{"formula": "NaBa3CaB3N6", "sg": "R-3m", "xc": "an estimate of Ce³⁺'s light (PBEsol ΔSCF and a learned potential's force constants)", "estimated Ce³⁺ Stokes shift [eV]": 0.30, "predicted full width at half maximum of each of the two Ce³⁺ emission sub-bands at 300 K [meV]": 232}